Computed values

Task: estimate the DFT (r2SCAN) result for half-Heusler LiZnP.
Answer: harmonic mean of the directional hole effective masses 0.245 m0

Task: estimate the DFT (PBE) result for SrIn2S4 (Cccm) (remark: doubtful).
Answer: harmonic mean of the directional hole effective masses 0.907 m0

Q: What does DFT (PBE) give for orthorhombic Ti2N2O (No. 36) (+2.4% shear strain between [100] and [001]) (remark: doubtful)?
A: The harmonic mean of the directional hole effective masses is 1.844 m0.

Task: estimate the DFT (r2SCAN) result for tetragonal AlB2N2P (No. 119).
Answer: harmonic mean of the directional hole effective masses 0.393 m0

Task: estimate the DFT (PBE) result for monoclinic indium gallium nitride (InGa2N3) (No. 8) (+2% biaxial strain in the (100) plane).
Answer: harmonic mean of the directional hole effective masses 0.125 m0, strain energy 10.48 meV atom⁻¹ and mean in-plane normal stress in the tension-positive convention 6.277 GPa

Task: estimate the DFT (PBEsol) result for rhombohedral titanium tin sulfide (TiSn3S8) (No. 166).
Answer: harmonic mean of the directional hole effective masses 0.797 m0

Task: estimate the DFT (PBEsol) result for gallium phosphide (GaP) (+0.8% biaxial strain in the (001) plane).
Answer: harmonic mean of the directional hole effective masses 0.201 m0, strain energy 1.002 meV atom⁻¹ and mean in-plane normal stress in the tension-positive convention 1.103 GPa
In experiments on unstrained GaP (F-43m), the hole mass is 0.67 m_e (300 K).

Task: estimate the GLLB-SC result for MgZn2O3 (I-4m2) (+4.5% uniaxial strain along [001]).
Answer: harmonic mean of the directional hole effective masses 0.878 m0

Q: What does DFT (LDA) give for rhombohedral gallium aluminum oxide (GaAlO3) (No. 160) (+1% biaxial strain in the (0001) plane) (remark: doubtful: it relaxed to a cell whose proportions differ from the given one's by over 8%)?
A: The harmonic mean of the directional hole effective masses is 0.739 m0, the strain energy is 2.655 meV atom⁻¹ and the mean in-plane normal stress in the tension-positive convention is 4.865 GPa.

Task: estimate the MS2 result for Na4HI3 (Pm-3m) (remark: doubtful).
Answer: harmonic mean of the directional hole effective masses 2.568 m0

Task: estimate the WC result for orthorhombic IF3 (No. 36).
Answer: harmonic mean of the directional hole effective masses 1.449 m0

Q: What does DFT (PBEsol) give for MnSe (Cmc21) (remark: doubtful)?
A: The harmonic mean of the directional hole effective masses is 1.000 m0.

Task: estimate the DFT (PBE) result for rock-salt CaS (No. 225).
Answer: harmonic mean of the directional hole effective masses 0.509 m0

Q: What does DFT (PBE) give for orthorhombic ordered Al4Sb1.5As1.5Bi (No. 42)?
A: The harmonic mean of the directional hole effective masses is 0.118 m0 and the E_mix (ref. Al4Sb3Bi and Al4As3Bi, both P-4m2) is 16.27 meV atom⁻¹.

Task: estimate the revTPSS result for orthorhombic indium aluminum arsenide (In2AlAs3) (No. 44).
Answer: harmonic mean of the directional hole effective masses 0.102 m0

Task: estimate the DFT (LDA) result for CaMg2Bi2 (P-3m1).
Answer: harmonic mean of the directional hole effective masses 0.114 m0
Experimentally, it has a hole mass of 0.46 m_e (single crystal, density-of-states mass from room-temperature Seebeck and Hall data).